Computed values

Calculations on CaPb2O3 (space group Pnma) with r2SCAN+rVV10 yield a mean atomic volume of 18.8 Å³/atom.
With r²SCAN, we obtain for beta-MgMoO4 (+1.5% uniaxial strain parallel to [100]) a mean atomic volume of 13.4 Å³/atom. When unstrained MgMoO4 (C2/m) is measured, the volume is 13.23 Å³/atom (293 K, diffraction).
With HSE06, we obtain for Lu4 S4 Te3 (space group C2/m) a mean atomic volume of 26.4 Å³/atom.
With EAM (force field), we obtain for Ag1 Au1 Ta10 (space group C2/m) (remark: doubtful: it relaxed to a cell whose proportions differ from the given one's by over 8%) a mean atomic volume of 18.2 Å³/atom.
With PBEsol, we obtain for O3 Te1 (space group R-3c) (+0.8% (10-10) biaxial strain) a mean atomic volume of 11.8 Å³/atom. Measurements on unstrained O3 Te1 (R-3c) find a volume of 11.35 Å³/atom (diffraction).
With PBEsol, we obtain for Al5P4Sb (space group I-4) a mean atomic volume of 21.9 Å³/atom.
With r²SCAN, we obtain for O4 Sc1 V1 (space group Cmcm) a mean atomic volume of 13.0 Å³/atom. Experimentally, O4 Sc1 V1 (I41/amd) has a volume of 11.72 Å³/atom (diffraction).
With r²SCAN, we obtain for Mg2 P2 Sr1 (space group P-3m1) a mean atomic volume of 23.2 Å³/atom.
With PET-OMAD-S (machine-learned potential), we obtain for Si2 W2 Zr1 (space group P4/mbm) a mean atomic volume of 15.4 Å³/atom.
With r2SCAN+rVV10, we obtain for Na3 Pu2 Sc1 Te6 (space group C2/m) a mean atomic volume of 31.1 Å³/atom.
With r²SCAN, we obtain for Ti3RhPd2 (space group Pmmm) a mean atomic volume of 15.2 Å³/atom.
With r²SCAN, we obtain for B12 Cl12 Sn1 (space group R3) a mean atomic volume of 21.8 Å³/atom.
Calculations on Ba5 Ga6 O14 (space group Cmc2_1) with r²SCAN yield a mean atomic volume of 16.2 Å³/atom.
Calculations on Ru1 Se1 Te1 (space group Pmn2_1) with r²SCAN yield a mean atomic volume of 20.8 Å³/atom.
Calculations on Ca3 Cl8 Na2 (space group C2/m) with r2SCAN+rVV10 yield a mean atomic volume of 27.4 Å³/atom.
With r2SCAN+rVV10, we obtain for C13H24N2O (space group P2/c) a mean atomic volume of 7.5 Å³/atom.
Calculations on luzonite-type Al0.25Ga0.75As with GFN1-xTB (tight binding) yield a mean atomic volume of 23.4 Å³/atom.
Calculations on CsPbAsO4 (space group P21/m) with r²SCAN yield a mean atomic volume of 21.2 Å³/atom.
With r²SCAN, we obtain for La2Pt3Ge (space group Fmmm) a mean atomic volume of 22.9 Å³/atom.
Calculations on Al1 Ca1 Cu2 (space group R-3m) with vdW-DF3-opt2 yield a mean atomic volume of 18.7 Å³/atom.
Calculations on Cd2 O8 Pt3 (space group C2/m) with r2SCAN+U yield a mean atomic volume of 12.8 Å³/atom.
Calculations on Zr3Ag2PdAl3 (space group P-62m) with HSE06 yield a mean atomic volume of 18.3 Å³/atom.
Calculations on Sr2Mg2Zn3 (space group C2/m) with r²SCAN yield a mean atomic volume of 25.3 Å³/atom.
With SevenNet-0 (machine-learned potential), we obtain for Hf2TiVN (space group P4/mmm) a mean atomic volume of 16.8 Å³/atom.